Computed values

At the Hartree-Fock level, Ga4SnSb2Te (Fmm2) shows a V/N of 31.0 Å³/atom.
At the r²SCAN level, Li2SrNb2O7 (Cmcm) shows a V/N of 11.7 Å³/atom. Experimentally, it has a volume of 11.74 Å³/atom (diffraction).
According to HISS, Y4Po3Te (Pm-3m) has a V/N of 30.7 Å³/atom.
According to PET-OMat-S (machine-learned potential), Au5Li4 (I4/mmm) has a V/N of 16.7 Å³/atom.
According to r²SCAN+rVV10, Sb4Te3Se6 (P-3m1) has a V/N of 31.0 Å³/atom.
At the HSE06 level, Li6Tc3N6HF2 (P63/mmc) shows a V/N of 8.5 Å³/atom.
At the GGA-PBEsol level, CeFeCoP2 (I-4m2) shows a V/N of 14.2 Å³/atom.
According to r²SCAN+rVV10, ordered Mg0.5Zn0.5Te (P3m1) has a V/N of 30.8 Å³/atom.